First-principles data

Formula  Space group  System  Theory  Calculated energy band gap [eV]  observed
Mn3Fe2RuNi3Ga3  Imm2  -  GGA-PBEsol  0.00  -
orthorhombic CaSn$_3$Se$_4$  Cmmm  -  HSE  0.00  -
monoclinic AlSb$_2$Te$_2$BrCl$_4$  C2/c  -  DD-RSH-CAM with spin-orbit coupling  1.30  -
orthorhombic Sc$_2$GeO$_5$  Cmc2$_1$  -  HSE  5.33  -
orthorhombic SrCa$_3$Te$_2$S$_2$  Cmmm  -  r2SCANh+SOC  2.62  -
orthorhombic Cs$_5$SiAs$_3$  Pnma  -  HSE  1.34  -
tetragonal Y$_2$SiMoO$_8$  I$\bar{4}$  +2.4% biaxial strain in the (001) plane, other dimensions held  HISS+SOC  4.26  -
monoclinic Sr$_2$GeSe$_4$  P2$_1$  -  HSE  2.60  Sr2GeSe4 (Ama2): band gap 2.0 eV (optical)
rhombohedral Sr$_4$N$_2$IBr  R$\bar{3}$m  -  HSE  2.88  -
orthorhombic dilithium peroxide  Cmce  -  HSE  5.29  LiO (P63/mmc): optical gap 3.0 eV (powder, 295 K, UV/Vis diffuse reflectance)
InSbSe2  R-3m  -  HSE  0.00  -
tetragonal Ba$_2$PdAu$_3$Zn$_4$  P$\bar{4}$m2  -  r²SCAN  0.00  -
orthorhombic calcium bismuth tantalate  -  -  r2SCAN+rVV10  3.44  -
rhombohedral LaAlGa$_2$O$_6$  R$\bar{3}$  -  HSE  5.40  -
β-acetonitrile (ethanenitrile)  -  at 4 GPa  HSE06+D3  7.40  -
tetragonal HfV$_2$H$_4$  I4$_1$/a  -  r²SCAN  0.00  -